Q: What does hybrid DFT (HSE06) give for SiAs in Cmc2_1?
A: The calculated least direct gap is 1.96 eV and the calculated band gap with spin-orbit coupling is 1.85 eV.
In the lab, SiAs (C2/m) shows a band gap of 1.45 eV (powder, diffuse reflectance).

Q: What does DFT (r2SCAN) give for Co4Si in I4/m?
A: The states at the Fermi level is 0.68 per eV per atom.